First-principles data

Measurements on Tl2Te (C2/c) find a volume of 32.68 Å³/atom (293 K, diffraction). Tl2Te [C2/c] was studied in rVV10, where its volume equals 35.1 Å³/atom.

Within r²SCAN, rhombohedral Ca₂MgNi₉ [No. 166] is found to have a volume of 13.7 Å³/atom.

Within r²SCAN, orthorhombic Mg₁₄ZnBi [No. 38] is found to have a volume of 22.5 Å³/atom.

Experiment gives TlGaTe2 (I4/mcm) a volume of 30.48 Å³/atom (diffraction). Within r²SCAN, monoclinic thallium gallium telluride [No. 5] is found to have a volume of 34.7 Å³/atom.

In the lab, Ba2InSbSe5 (Cmc21) shows a volume of 29.56 Å³/atom (153 K, diffraction). Within MS2, orthorhombic Ba₂InSbSe₅ [No. 36] is found to have a volume of 30.2 Å³/atom.

Experimentally, CaTe (Fm-3m) has a volume of 31.93 Å³/atom (diffraction). rocksalt calcium telluride [No. 225] was studied in TM, where its volume equals 31.7 Å³/atom.

Within r²SCAN+rVV10, monoclinic Pb₂AcBr₂F₅ [No. 12] is found to have a volume of 18.6 Å³/atom.

When LiTaO3 (R3c) is measured, the volume is 10.57 Å³/atom (293 K, diffraction). triclinic lithium tantalate [No. 2] was studied in MACE-MPA-0 (machine-learned potential), where its volume equals 12.8 Å³/atom.

Within r²SCAN, orthorhombic Y₂Mg₃Cu₉ [No. 21] is found to have a volume of 15.6 Å³/atom.

MgHg5SeTe5 [P3m1] (-2.25% uniaxial strain along [1-100]) was studied in PET-OMAD-S+D3(BJ) (machine-learned potential), where its volume equals 31.8 Å³/atom.

Within r²SCAN+D3(BJ), rhombohedral TaSe₂H [No. 160] is found to have a volume of 16.9 Å³/atom.

Within r²SCAN, hexagonal CaRh₃GaGe [No. 187] is found to have a volume of 17.1 Å³/atom.